When RuOF2 [Immm] is calculated with r2SCAN+rVV10, the volume is 11.9 Å³ per atom. When HgSe₄Zn₃ [Amm2] is calculated with LDA, the volume is 24.5 Å³ per atom. When CuO₆V₂Zn [P1̄] is calculated with r2SCAN+U, the volume is 10.7 Å³ per atom. When Mn2FeB2 [Cmmm] is calculated with r²SCAN, the volume is 9.1 Å³ per atom. We ran HSE06 on Au₅Pt [C2/m] (at a pressure of 8 GPa) and found that its volume is 16.4 Å³ per atom. We ran r2SCAN+rVV10 on Cs3AuS2 [R-3c] and found that its volume is 39.3 Å³ per atom. When I₆In₂Pb [R3] is calculated with r2SCAN+rVV10, the volume is 40.8 Å³ per atom. When Ba2La2O5 [Pnma] is calculated with HSE06, the volume is 20.7 Å³ per atom. We ran r2SCAN+U on AsFeHLiO₅ [P1̄] and found that its volume is 10.4 Å³ per atom. Experimentally, it has a volume of 10.33 Å³/atom (120 K, diffraction). We ran r²SCAN on Ba₉SeTe₂ [C2/m] and found that its volume is 57.6 Å³ per atom. When Ba₃HgN₂O [P4/mmm] is calculated with HSE06, the volume is 23.1 Å³ per atom. We ran r²SCAN on Na6H5Cl [C2/m] and found that its volume is 15.6 Å³ per atom. When Au₄Ga₇Sc₃ [C2/m] is calculated with GGA-PBEsol, the volume is 17.5 Å³ per atom. When Pb₂PtZr₆ [P6̄2m] is calculated with r²SCAN, the volume is 22.7 Å³ per atom. We ran r²SCAN on Cu₄HfZn₅ [P4/mmm] and found that its volume is 13.5 Å³ per atom. When AgAuBaMg [R3m] is calculated with r²SCAN, the volume is 27.7 Å³ per atom.